{"compound": "GaCoFeV", "space_group": "F4̄3m", "system": "-1.6% uniaxial strain along [001]", "method": "MS1", "density of states within about 0.2 eV of the Fermi level [states/eV per atom]": 0.463, "mean Fermi velocity [10⁵ m/s]": 2.081, "spin polarisation near the Fermi level [%]": 99.38, "largest spin moment on one atom [μB]": 0.793, "energy relative to the unstrained cell [meV/atom]": 0.065, "uniaxial stress, positive in tension [GPa]": 0.247}
{"compound": "Ta3Sn", "space_group": "Pm-3n", "method": "DFT-r2SCAN", "shear modulus [GPa]": 37.6, "Young's modulus [GPa]": 106, "Poisson ratio": 0.41, "density [g/cm³]": 14.8, "hydrostatic bulk modulus [GPa]": 191, "universal anisotropy index": 2.7}
{"compound": "VZr₈", "space_group": "I4/mmm", "system": "-1.5% biaxial strain in the (001) plane", "method": "PET-OMat-S (machine-learned potential)", "volume [Å³ per atom]": 21.9}
{"compound": "GaMnTi₂", "space_group": "F4̄3m", "system": "double counting: fixed, bands: pbesol, kelvin: 300", "method": "PBEsol+DMFT at 300 K with a fixed double counting", "magnetic ions' share of the states at the poorer edge of the gap by DMFT, taken as 0 if there is no gap or a wide band sets it [%]": 0.00}
{"compound": "Tl5AcS4", "space_group": "C2/m", "method": "r2SCAN+rVV10", "nearest neighbours (Tl–S) [Å]": 2.82, "nearest neighbours (Ac–S) [Å]": 2.96}
{"compound": "NaCl-type DyP", "method": "DFT-r2SCAN", "absorption of a small sphere in water (400 to 700 nm) [μm²/μm³]": 12, "absorption of a small sphere in water (700 to 1350 nm) [μm²/μm³]": 4.9}
{"compound": "C₂₀H₂₂Br₂N₂O₂", "space_group": "P1̄", "method": "r2SCAN+rVV10", "distance to the next valence band [eV]": 0.00}
{"compound": "Sb₂S₃ (011) surface", "space_group": "P2₁/m", "system": "terminated by S over S and S, from the bulk band edges", "method": "r2SCAN+rVV10", "surface ionization energy [eV]": 5.70}
{"compound": "KCaCeBr6", "space_group": "P-31c", "method": "r2SCAN+U", "magnetisation [T]": 0.034}
{"compound": "RuCs₃Cl₆", "space_group": "C2/m", "method": "DFT-HSE06", "sizes of the largest moments within atomic spheres (Ru) [μB]": 0.77}
{"compound": "SnCu₃Fr₂F₁₂", "space_group": "R3̄m", "method": "DFT-HSE06", "theoretical band gap [eV]": 4.66}
{"compound": "V3Pd5", "space_group": "Cmmm", "method": "r2SCAN + SOC", "magnetic anisotropy constant [MJ/m³]": 0.39, "magnetic anisotropy energy [meV per magnetic atom]": 0.096}
{"compound": "Nb₂LiNaSe₄", "space_group": "P3̄m1", "system": "at 600 K", "method": "DFT-r2SCAN", "median speed (heat carriers along the best direction) [km/s]": 2.1, "median lifetime (heat carriers along the best direction) [ps]": 5.5}
{"compound": "Cd₆BeTe₇", "space_group": "R3", "method": "DFT-HSE06", "theoretical band gap [eV]": 1.79}
{"compound": "YTaO₄(111̄)/SrS₂(100) stack", "method": "r2SCAN+rVV10", "work of separation [J/m²]": 1.23, "shortest distance across [Å]": 2.42, "interface dipole [eV]": -0.0598}
{"compound": "CaRhAsO6", "space_group": "P-31c", "method": "DFT-r2SCAN", "states at the Fermi level per eV per atom of its element (Ca 3d)": 0.013, "states at the Fermi level per eV per atom of its element (Rh 4d)": 0.67, "states at the Fermi level per eV per atom of its element (As 4s)": 0.008, "states at the Fermi level per eV per atom of its element (As 4p)": 0.007, "states at the Fermi level per eV per atom of its element (O 2p)": 0.11}
{"compound": "BN", "space_group": "P6₃/mmc", "method": "r2SCAN+rVV10", "volume [Å³ per atom]": 9.5, "measured": "volume = 9.04 Å³/atom (diffraction)"}
{"compound": "LaTa(PO4)2(SO4)", "space_group": "Cc", "method": "DFT-r2SCAN", "volume [Å³ per atom]": 15.8}
{"compound": "Nb₃S₂", "space_group": "I4/mmm", "method": "r2SCAN+rVV10", "net magnetic moment [μB per atom]": 0.00}
{"compound": "Sr₃BO₃P", "space_group": "P6₃/mmc", "system": "C_P", "method": "r2SCAN with HSE06 band edges", "zero phonon line (hole capture at charge -1) [eV]": 1.87, "relaxation energy (hole capture at charge -1) [eV]": 0.57, "mean phonon energy (hole capture at charge -1) [meV]": 39, "lower bound on the Huang Rhys factor (hole capture at charge -1)": 14.8, "classical barrier to nonradiative capture (hole capture at charge -1) [eV]": 0.73, "emission peak if radiative (hole capture at charge -1) [eV]": 1.30}
{"compound": "Fe₂TaSc", "space_group": "P4/mmm", "method": "DFT-r2SCAN", "electrons per atom (filled shells, Sc 3d)": 2.0, "band centre from the Fermi level (filled shells, Sc 3d) [eV]": -1.82, "electrons per atom (filled shells, Ta 5d)": 4.1, "band centre from the Fermi level (filled shells, Ta 5d) [eV]": -2.81, "electrons per atom (filled shells, Fe 3d)": 7.0, "band centre from the Fermi level (filled shells, Fe 3d) [eV]": -1.67}
{"compound": "AlMnSi", "space_group": "I4mm", "method": "LDA+SOC", "remark": "doubtful", "mean electron effective mass [electron masses]": 0.96}
{"compound": "MgHf2O5", "space_group": "Cmcm", "method": "DFT-r2SCAN", "strongest Raman line [cm-1]": 645, "strongest Raman line percent of area": 23, "strongest Raman line efficiency [×10⁻⁹ per cm per sr]": 67, "total Raman efficiency [×10⁻⁹ per cm per sr]": 300, "mean electronic permittivity": 3.56}
{"compound": "Ga₂BaSiS₆", "space_group": "P1", "method": "DFT-r2SCAN", "vibrational free energy (50 K) [meV/atom]": 43, "vibrational free energy (100 K) [meV/atom]": 39, "vibrational free energy (200 K) [meV/atom]": 23, "vibrational free energy (600 K) [meV/atom]": -124, "vibrational free energy (1000 K) [meV/atom]": -342}